Calculated properties

| formula | symmetry | case | theory | remark | result | measured |
|---|---|---|---|---|---|---|
| K2EuF6 | #71 | - | r²SCAN | - | volume per atom 16.6 Å3/atom | - |
| Ti4NbC4(001) surface | #87 | outermost layer Ti4NbC4, subsurface Ti4NbC4 | r²SCAN | - | Δz of surface Ti (positive away from the slab center) -0.07 Å; Δz of surface C (positive away from the slab center) 0.07 Å; Δz of surface Nb (positive away from the slab center) -0.17 Å | - |
| MnN | #139 | -2% isotropic strain within the (100) plane | mBEEF | - | density of states within about 0.4 eV of the Fermi energy 0.306 states/eV per atom; highest spin moment of any atom 3.367 μ_B | unstrained MnN (θ, tetragonally distorted rocksalt, I4/mmm): ordered moment 3.3 μB (for Mn, 298 K, neutron powder diffraction) |
| ScAgGe(11-20) surface | #187 | 4.3 Å thick film | r²SCAN | - | surface formation energy 1.17 J/m^2 | - |
| amorphous Zn64Sn31Ga5 oxide | - | - | r2SCAN+rVV10 | a learned potential made the glass | high-frequency dielectric constant 4.27; ε(0) 14.3 | - |
| Ba4RhCu2Zn | #187 | - | r2SCAN+rVV10 | - | distance to the convex hull 39 meV atom⁻¹; E_coh 3.21 eV/atom; theoretical density 4.93 g cm⁻³ | - |
| SrZn2WN4 | #121 | - | r²SCAN | - | K0 118 GPa | - |
| CsNaZnTe2 | #15 | - | r2SCAN+rVV10 | - | n-type DOS effective mass 0.44 m₀; Nc at room temperature 7.2e+18 cm^-3; energy of the next conduction band above the lowest one 0.37 eV; effective hole mass 0.86 m₀; valence-band density-of-states effective mass 0.93 m₀; effective valence band density of states (300 K) 2.2e+19 cm^-3 | - |
| WCr2Si6 | #21 | - | r²SCAN | - | c-axis hole mass mh,c 0.64 m₀; mh* along a 0.91 m₀; hole eff. mass (b direction) 1.0 m₀ | - |
| SrY2O4 | Pnma | - | G₀W₀@r2SCAN | - | computed G0W0 band gap 6.05 eV | band gap 6.1 eV (vacuum-ultraviolet reflectance) |
| Ta2VS6 | #8 | - | r2SCAN+rVV10 | - | linear pressure coefficient of Eg -14.4 meV/GPa; computed volume deformation potential of the band gap aV 0.52 eV; d ln M/d ln V 0.41; hydrostatic bulk modulus 36.0 GPa | - |
| RbScMnCl6 | P312 | - | HSE | - | highest spin moment of any atom 4.628 μ_B | - |
| YMgAl | Imma | - | r²SCAN | - | reflectivity at 450 nm 52 %; reflectivity at 550 nm 56 %; reflectivity at 633 nm 58 %; reflectivity at 650 nm 58 % | - |
| C22H20Br2N4O6S2 | P-1 | - | r2SCAN+rVV10 shifted to the HSE06 gap | - | refractive index n at 46° from [100] (λ = 589 nm) 1.56; n (λ = 589 nm, E at 10° to b) 1.91; n at 589 nm along the indicatrix axis 29° from the crystallographic c axis 2.37 | - |
| ZrSe2 | #164 | - | AMSET without the carriers' screening of phonons (r2SCAN's bands fitted to HSE06's, with spin-orbit coupling) | - | Seebeck coefficient calculated with AMSET at 900 K and an electron concentration of 10¹⁹ cm⁻³ -214 μV K⁻¹; electron drift mobility along the second-best axis at T = 900 K from AMSET 13 cm2/V·s; intrinsic electron–polar-phonon scattering rate at 900 K 308.1 per ps; relative contribution of polar optical phonons to electron scattering in the pure crystal at 900 K 94 %; AMSET peak σS² along the most favourable axis divided by σS² along the least favourable axis at equal n-type doping and 900 K 20.7; n-type PF_max at 900 K (AMSET, best axis) 42.7 μW/(cm K²) | - |
| GaOF | #92 | 600 K | r²SCAN | - | lattice thermal conductivity along the a axis 2.9 W/(m K); lattice thermal conductivity κl in the b direction 2.9 W/(m K); lattice thermal conductivity κl in the c direction 8.5 W/(m K) | - |
| Ag7P | #225 | - | BLYP | doubtful | density of states within about 0.2 eV of the Fermi energy 0.336 states/eV per atom | - |
| LiBiS2 | #166 | - | r²SCAN | - | average electron effective mass 0.33 m₀ | - |
| Gd3NbO7 | #2 | 300 K | r²SCAN | - | phonon frequency below which 50% of the heat is carried for a grain size of 100 nm 61 cm⁻¹; phonon frequency below which 90% of the heat is carried for a grain size of 100 nm 332 cm⁻¹ | - |
| Ag3SiS4 | #121 | - | anisotropic Eliashberg theory in r2SCAN | - | anisotropic Eliashberg Tc (r2SCAN, with any spin-orbit correction) 3.6 K | - |
| ScCo2Ga | Fm-3m | - | r²SCAN | - | Co–Ga nearest-neighbor distance 2.58 Å; Sc–Co nearest-neighbor distance 2.58 Å | - |
| Y6CrSi2S14 | #1 | - | HSE | - | computed band gap Eg 1.70 eV | - |
| Bi2AsSe(11-20) surface | #166 | 10.2 Å thick film | HISS | doubtful: it includes the strain energy of another functional's geometry | surface formation energy 0.19 J/m^2 | - |
| RhPt3Cu | #11 | - | r²SCAN | - | saturation magnetization 0.23 T; Fermi-level spin polarization 16 % | - |